Task: estimate the r2SCAN+rVV10 result for CsI₂F₃ [I4/mmm].
Answer: ΔE_f -1.56 eV atom⁻¹

Task: estimate the r2SCAN+rVV10 result for BeP2O6 [I41/a].
Answer: mean atomic volume 14.0 Å3/atom
As measured, BeP2O6 (P21/c) has a volume of 11.51 Å³/atom (diffraction).

Task: estimate the r2SCAN result for Pt₂Y₃SrAs₄ [R3m].
Answer: mean atomic volume 23.4 Å3/atom

Task: estimate the r2SCAN result for Sn₂NaAs₂ [C2/m].
Answer: mean atomic volume 26.0 Å3/atom
Experimentally, Sn2NaAs2 (R-3m) has a volume of 25.55 Å³/atom (diffraction).